DFT-r2SCAN gives As4 Nb5 Pd4 in I4/m a ΔH_f of -0.57 eV/atom.

r2SCAN+rVV10 gives Li2BaGeS4 in I-42m a cell volume per atom of 22.2 Å3/atom.

DFT-r2SCAN predicts that Ga4 Li1 Ni1 Pt1 in P4/mmm has a net magnetization of 0.00 μB per atom.

DFT (LDA) gives zinc-blende AlP in F-43m a theoretical band gap of 1.46 eV. When it is measured, the band gap is 2.5 eV (4 K, excitonic edge of the indirect gap).

r2SCAN+rVV10 predicts that ScSn3Cl9 in R-3 has a ΔH_f of -1.58 eV/atom.

DFT-HSE06 predicts that beta-Cu2HgI4 has a theoretical band gap of 1.78 eV. When Cu2HgI4 (I-42m) is measured, the band gap is 1.96 eV (film, optical measurement).

DFT-PBEsol predicts that ScInN2 in R3m (remark: without LO-TO splitting) has a highest-frequency Γ mode without LO–TO splitting of 588 cm-1.

DFT-PBEsol gives Ga3 Zr1 in I4/mmm a D_calc of 7.402 g/cm³, a nearest-neighbor distance averaged over all atoms of 2.731 Å, a cell length a of 3.862 Å, a c lattice constant of 9.039 Å and an average Zr-site bond length (12 nearest neighbors) of 2.892 Å. In experiments on it, a = 3.971, c = 8.729 Å (diffraction).